Computed values

According to optB86b-vdW, monoclinic B$_{2}$H$_{6}$ (C2/m) has an average volume per atom of 9.1 Å³ per atom. Experimentally, B2H6 (P21/c) has a volume of 9.92 Å³/atom (diffraction).
According to r2SCAN, Ag2TaSbO6 (R-3) has an average volume per atom of 11.9 Å³ per atom.
According to r2SCAN, CaAu2BeGa (P4/nmm) has a total magnetic moment per atom of 0.00 μB per atom.
According to r²SCAN+D3(BJ), CdTe (+0.8% uniaxial strain along [110]) has an average volume per atom of 34.8 Å³ per atom. As measured, unstrained CdTe (F-43m) has a volume of 34.01 Å³/atom (diffraction).
At the PBE+D3 level, tetragonal GeO$_{2}$ (I4$_{1}$/amd) shows a computed energy band gap of 1.85 eV. Experimentally, GeO2 (amorphous) has an optical gap of 5.63 eV.
According to r²SCAN+rVV10, Bi3TeI (R3m) has a total magnetic moment per atom of 0.00 μB per atom.
At the r2SCAN level, monoclinic Lu$_{4}$SO$_{5}$ (C2) shows a static k value of 17.0.
According to r²SCAN+rVV10, MoCl3 (R-3) has a total magnetic moment per atom of 0.00 μB per atom.
According to PBE, GaAs (+4.5% biaxial strain in the (001) plane) has an average volume per atom of 24.9 Å³ per atom. Measurements on unstrained GaAs (F-43m) find a volume of 22.59 Å³/atom (diffraction).
At the HSE06@PBE level, rhombohedral HfSi$_{2}$N$_{4}$ (R3m) (-2% biaxial strain in the (11-20) plane) shows a computed energy band gap of 3.49 eV.
At the r²SCAN+rVV10 level, tetragonal AcTe$_{2}$ (P4/nmm) shows a lowest of the three principal plasma energies of 0.18 eV, an α$_{sol}$ (flat surface) of 54 %, a LSPR quality factor −ε′/ε″ (λ = 555 nm) of 0.00, a 555 nm reflectivity of 23 %, a daylight transmittance at a film thickness of 10 nm of 79 % and a reflectance contrast between polarisations at 555 nm of 8 points.
At the r²SCAN, of the electrons alone, at long wavelengths level, cerussite (PbCO3) (Pnma) shows an index of refraction (n) of 1.961 and a double refraction of 0.269. Experimentally, it has a refractive index of 2.08 (cerussite, at 589 nm, single listed value) and a size of the birefringence of 0.274 (cerussite, single crystal, at 589 nm).
At the r2SCAN level, Li5MgAlSi (R3m) shows a total magnetic moment per atom of 0.00 μB per atom.
At the r²SCAN+rVV10 level, tetragonal BeLiP (P4/nmm) shows a dn_avg/dP of 7.18 10⁻³ per GPa, a maximum stress-optic constant C of 48.06 per TPa, a max. AOFM for longitudinal acoustic waves of 6.46 10⁻¹⁵ s³/kg and a maximum n⁷p²/(ρv) for Brillouin scattering of 1084 10⁻⁹ m² s/kg.
At the PBEsol level, cubic Bi$_{3}$Lu$_{4}$ (I$\bar{4}$3d) shows a mass density of 11.79 g/cm3 and a N(E$_{F}$) of 1.03 per eV per atom.
According to HSEsol, Cs2CuSbBr6 (Amm2) has a computed energy band gap of 2.79 eV.
According to r2SCAN, Nb3Be2 (P4/mbm) has a formation energy from the elements of -0.15 eV/atom.
According to r2SCAN, orthorhombic Al$_{4}$NiCa (Cmcm) has a formation energy from the elements of -0.43 eV/atom.
According to HSE06, triclinic Tl$_{4}$Ge$_{3}$Te$_{5}$ (P1) has a computed smallest direct band-gap energy E$_{g}$,dir of 1.35 eV.
According to MACE-MPA-0 (machine-learned potential), monoclinic Ru$_{3}$CoGe$_{2}$Si$_{2}$ (Pm) has a Hill shear modulus of 97.35 GPa, a modulus of elasticity (Hill average) of 247.9 GPa, an isotropic Poisson ratio (VRH) of 0.273, a longitudinal sound velocity v$_{l}$ (polycrystalline) of 6.101 km s⁻¹, a S-wave velocity of the polycrystalline material of 3.408 km s⁻¹ and a θ$_{D}$ from elastic constants of 469.2 K.
At the r2SCAN level, LiZn3BO5 (P1) shows an average volume per atom of 9.8 Å³ per atom.
At the r2SCAN level, cubic ThB$_{6}$ (Pm$\bar{3}$m) shows a 300 K resistivity of 8-nm-wide square nanowires calculated with the r²SCAN functional of 20.4 μΩ-cm.
At the r2SCAN level, tetragonal AlRuTaTi (P4mm) shows an elastic constant C$_{13}$ of 135.8 GPa, an elastic constant C$_{33}$ of 152.1 GPa, an elastic constant C$_{44}$ of 76.52 GPa, a direction-averaged Drude plasma frequency of 4.182 eV, an ab-plane unscreened plasma frequency of 4.724 eV and an unscreened plasma frequency along c of 2.799 eV.
At the HSE06+D3 level, trigonal AlGeSe (P$\bar{3}$m1) shows a computed energy band gap of 1.07 eV.